First-principles data

As measured, V (Im-3m) has a linear thermal expansion coefficient of 8.3 10⁻⁶/K (bcc, 273 to 373 K), a Grüneisen parameter of 1.3 (295 K, from tabulated expansion), a heat capacity of 25.6 J/(mol K) (273 K) and a standard entropy of 28.9 J/(mol K) (bcc, 298 K). With PBEsol, we obtain for V in Im-3m a mean linear expansion coefficient α at 300 K of 8.120 ppm/°C, a mean Gruneisen parameter ⟨γ⟩ (300 K) of 1.538, a Cp (300 K) of 24.59 J/(mol K) and an entropy at 298.15 K of 30.02 J/(mol K).

With PBEsol, we obtain for Mg4NiAg3Sb4 in P-43m a mean linear expansion coefficient α at 300 K of 15.32 ppm/°C, a mean Gruneisen parameter ⟨γ⟩ (300 K) of 1.773, a Cp (300 K) of 294.2 J/(mol K) and an entropy at 298.15 K of 439.7 J/(mol K).

Experimentally, GaP (F-43m) has a linear thermal expansion coefficient of 5.3 10⁻⁶/K (zincblende, single crystal, 300 K, n-type, 1-8e16 cm-3), a Grüneisen parameter of 0.76 (high-temperature value, thermal expansion), a heat capacity of 43.8 J/(mol K) (cubic) and a standard entropy of 12.4 cal/(mol K) (298 K). With PBEsol, we obtain for zinc-blende GaP a mean linear expansion coefficient α at 300 K of 4.932 ppm/°C, a mean Gruneisen parameter ⟨γ⟩ (300 K) of 0.694, a Cp (300 K) of 43.76 J/(mol K) and an entropy at 298.15 K of 52.42 J/(mol K).

With PBEsol, we obtain for ScRh in R-3m a mean linear expansion coefficient α at 300 K of 8.701 ppm/°C, a mean Gruneisen parameter ⟨γ⟩ (300 K) of 1.690, a Cp (300 K) of 47.26 J/(mol K) and an entropy at 298.15 K of 62.06 J/(mol K).

Calculations on RbKF$_{2}$ in P4/mmm with PET-OMAD-S (machine-learned potential) yield a mean linear expansion coefficient α at 300 K of 43.44 ppm/°C, a mean Gruneisen parameter ⟨γ⟩ (300 K) of 1.959, a Cp (300 K) of 103.00 J/(mol K) and an entropy at 298.15 K of 152.88 J/(mol K).

Calculations on Ti$_{4}$CN$_{3}$ in Pm$\bar{3}$m with PET-OMAD-S (machine-learned potential) yield a mean linear expansion coefficient α at 300 K of 6.291 ppm/°C, a mean Gruneisen parameter ⟨γ⟩ (300 K) of 1.693, a Cp (300 K) of 143.04 J/(mol K) and an entropy at 298.15 K of 110.08 J/(mol K).

Experiment gives KCl (Fm-3m) a linear thermal expansion coefficient of 36.6 10⁻⁶/K (300 K), a Grüneisen parameter of 1.6 (298.15 K, thermodynamic), a heat capacity of 51.3 J/(mol K) (298 K) and a standard entropy of 82.6 J/(mol K) (298.15 K, evaluated compilation). Calculations on B1 KCl with PBE yield a mean linear expansion coefficient α at 300 K of 39.55 ppm/°C, a mean Gruneisen parameter ⟨γ⟩ (300 K) of 1.597, a Cp (300 K) of 51.44 J/(mol K) and an entropy at 298.15 K of 84.90 J/(mol K).

In experiments on InP (F-43m), the linear thermal expansion coefficient is 4.6 10⁻⁶/K (300 K), the Grüneisen parameter is 0.6 (high-temperature value, thermal expansion), the heat capacity is 45.12 J/(mol K) (300 K, calorimetry) and the standard entropy is 59.8 J/(mol K) (298.15 K, evaluated compilation). With PBEsol, we obtain for ZB InP a mean linear expansion coefficient α at 300 K of 4.495 ppm/°C, a mean Gruneisen parameter ⟨γ⟩ (300 K) of 0.609, a Cp (300 K) of 45.32 J/(mol K) and an entropy at 298.15 K of 64.54 J/(mol K).

Experimentally, RbF (Fm-3m) at ambient pressure has a linear thermal expansion coefficient of 27.5 10⁻⁶/K (295 K), a Grüneisen parameter of 1.43, a heat capacity of 50.2 J/(mol K) (283 K) and a standard entropy of 73.7 J/(mol K) (298 K). Calculations on rock-salt RbF in Fm$\bar{3}$m (pressurized to 2 GPa) with PBEsol yield a mean linear expansion coefficient α at 300 K of 23.84 ppm/°C, a mean Gruneisen parameter ⟨γ⟩ (300 K) of 1.466, a Cp (300 K) of 49.22 J/(mol K) and an entropy at 298.15 K of 76.40 J/(mol K).

With PBEsol, we obtain for rock-salt YS a mean linear expansion coefficient α at 300 K of 11.16 ppm/°C, a mean Gruneisen parameter ⟨γ⟩ (300 K) of 1.853, a Cp (300 K) of 46.96 J/(mol K) and an entropy at 298.15 K of 59.18 J/(mol K).

Experimentally, ZrN (Fm-3m) has a linear thermal expansion coefficient of 7.2 10⁻⁶/K (mean), a heat capacity of 40.4 J/(mol K) (B1, 298 K) and a standard entropy of 38.9 J/(mol K) (cubic, 298 K). With PET-OMAD-S (machine-learned potential), we obtain for cubic ZrN a mean linear expansion coefficient α at 300 K of 6.712 ppm/°C, a mean Gruneisen parameter ⟨γ⟩ (300 K) of 1.751, a Cp (300 K) of 39.56 J/(mol K) and an entropy at 298.15 K of 38.16 J/(mol K).

In the lab, GaAs (F-43m) shows a linear thermal expansion coefficient of 6 10⁻⁶/K (approximate), a Grüneisen parameter of 0.72 (298 K), a heat capacity of 46.8 J/(mol K) (300 K) and a standard entropy of 15.34 cal/(mol K) (single crystal, 298 K). Calculations on ZB GaAs with PET-OMAD-S (machine-learned potential) yield a mean linear expansion coefficient α at 300 K of 6.388 ppm/°C, a mean Gruneisen parameter ⟨γ⟩ (300 K) of 0.713, a Cp (300 K) of 46.88 J/(mol K) and an entropy at 298.15 K of 67.60 J/(mol K).

With PBEsol, we obtain for RuPd$_{3}$ in Pm$\bar{3}$m a mean linear expansion coefficient α at 300 K of 9.594 ppm/°C, a mean Gruneisen parameter ⟨γ⟩ (300 K) of 2.365, a Cp (300 K) of 101.04 J/(mol K) and an entropy at 298.15 K of 137.28 J/(mol K).

Calculations on CsCl-type CaTl in Pm$\bar{3}$m with PBEsol yield a mean linear expansion coefficient α at 300 K of 20.05 ppm/°C, a mean Gruneisen parameter ⟨γ⟩ (300 K) of 1.526, a Cp (300 K) of 50.74 J/(mol K) and an entropy at 298.15 K of 95.78 J/(mol K).

In experiments on LiCl (Fm-3m) at ambient pressure, the linear thermal expansion coefficient is 43.8 10⁻⁶/K (300 K), the Grüneisen parameter is 1.82 and the heat capacity is 12 cal/(mol K) (298 K). In experiments on LiCl (rock-salt, Fm-3m) at ambient pressure, the standard entropy is 58.2 J/(mol K) (298 K). With PBE, we obtain for B1 LiCl (pressurized to 5 GPa) a mean linear expansion coefficient α at 300 K of 25.99 ppm/°C, a mean Gruneisen parameter ⟨γ⟩ (300 K) of 1.651, a Cp (300 K) of 46.52 J/(mol K) and an entropy at 298.15 K of 51.54 J/(mol K).

Calculations on NbMo$_{3}$ in Fm$\bar{3}$m with PBEsol yield a mean linear expansion coefficient α at 300 K of 4.969 ppm/°C, a mean Gruneisen parameter ⟨γ⟩ (300 K) of 1.558, a Cp (300 K) of 94.32 J/(mol K) and an entropy at 298.15 K of 112.28 J/(mol K).